Values from experiment

MnAu2 (MoSi2 type, I4/mmm, 6 atoms per cell) by measurement -> cell volume V 99.71 Å³
Mg3Nd (β1, fcc, Fm-3m, 16 atoms per cell, precipitate in Mg alloy) by measurement -> cell volume V 405.2 Å³
YCrO3 (orthorhombic perovskite, Pnma, Z = 4, 12 K, Pnma setting, neutron powder diffraction) by measurement -> cell volume V 217.2 Å³
SrPt5 (P6/mmm, 6 atoms per cell, diffraction) by measurement -> cell volume V 110.1 Å³
NH7CuC5O5S (P212121, Z = 4, 293 K, diffraction) by measurement -> cell volume V 793.2 Å³
Mg2TiO4 (spinel, Fd-3m, Z = 8) by measurement -> cell volume V 594.8 Å³
Tl2Ba2CuO6 (body-centered tetragonal, I4/mmm, Z = 2) by measurement -> cell volume V 340.3 Å³
CaFeH8C5N6O5 (P-1, 52 atoms per cell, diffraction) by measurement -> cell volume V 644.8 Å³
Ca4IrO6 (K4CdCl6 type, R-3c, hexagonal axes, Z = 6) by measurement -> cell volume V 830.9 Å³
C12H9N2 (P-1, 46 atoms per cell, 293 K, diffraction) by measurement -> cell volume V 465.6 Å³
Gd2Fe3Si5 (Sc2Fe3Si5 type, P4/mnc, Z = 4) by measurement -> cell volume V 604.3 Å³
H9C3N (Pbcn, 104 atoms per cell, 150 K, diffraction) by measurement -> cell volume V 868.2 Å³
EuInCu5 (R-3m, hexagonal axes, 42 atoms per cell, 293 K, diffraction) by measurement -> cell volume V 686.5 Å³
CrSi2 (hexagonal C40, P6222, 9 atoms per cell) by measurement -> cell volume V 108.1 Å³
C2H3O4N4 (P21, Z = 4, 294 K, diffraction) by measurement -> cell volume V 524.8 Å³
Ta5Si3 (I4/mcm, 32 atoms per cell, experimental value quoted from Jiang and Junru 1988) by measurement -> cell volume V 504.1 Å³
V3Ge (A15, Pm-3n, Z = 2) by measurement -> cell volume V 108.1 Å³
MnSb2O4 (schafarzikite type, P42/mbc, 28 atoms per cell) by measurement -> cell volume V 455.7 Å³
RbBr (NaCl structure, Fm-3m, 8 atoms per cell) by measurement -> cell volume V 322 Å³
CaAl2Ge2 (P-3m1, 5 atoms per cell, powder, X-ray diffraction) by measurement -> cell volume V 108.3 Å³
CaSi2 (C12, R-3m, hexagonal axes, 18 atoms per cell) by measurement -> cell volume V 393.8 Å³
Cs2NaYF6 (cubic elpasolite, Fm-3m, 40 atoms per cell) by measurement -> cell volume V 742.7 Å³
Tb4FeGa12 (Im-3m, Z = 2) by measurement -> cell volume V 627.4 Å³
NaZn4H18SClO16 (P-3, Z = 2, diffraction) by measurement -> cell volume V 787.5 Å³
TaB (Cmcm, 8 atoms per cell, polycrystal, X-ray diffraction) by measurement -> cell volume V 89.69 Å³
MnAs (NiAs type, P63/mmc, Z = 2) by measurement -> cell volume V 67.83 Å³
La2Re3B7 (Pcca, Z = 4, diffraction) by measurement -> cell volume V 606.5 Å³
LiAlO2 (γ-NaAlO2 type, P41212, 16 atoms per cell) by measurement -> cell volume V 169.4 Å³
ZrSe2 (P-3m1, Z = 1) by measurement -> cell volume V 75.54 Å³
InP (zincblende, F-43m, 8 atoms per cell, 80 K) by measurement -> cell volume V 201.8 Å³
EuIn2As2 (P63/mmc, 10 atoms per cell, 90 K, diffraction) by measurement -> cell volume V 274.2 Å³
Ba2MnP2O8 (P21/c, 52 atoms per cell, diffraction) by measurement -> cell volume V 774.2 Å³